Computed values

At the r2SCAN level, PdTeS (Pca21) shows a V/N of 24.1 Å³ per atom.
When MoO3 (Pnma) is measured, the volume is 12.69 Å³/atom (diffraction). According to r²SCAN+rVV10, MoO3 (I23) has a V/N of 12.9 Å³ per atom.
According to r2SCAN, orthorhombic GaLa2Ge2 (Cmcm) has a V/N of 25.0 Å³ per atom.
At the r²SCAN+rVV10 level, K6CaTeSe3 (P63mc) shows a V/N of 36.1 Å³ per atom.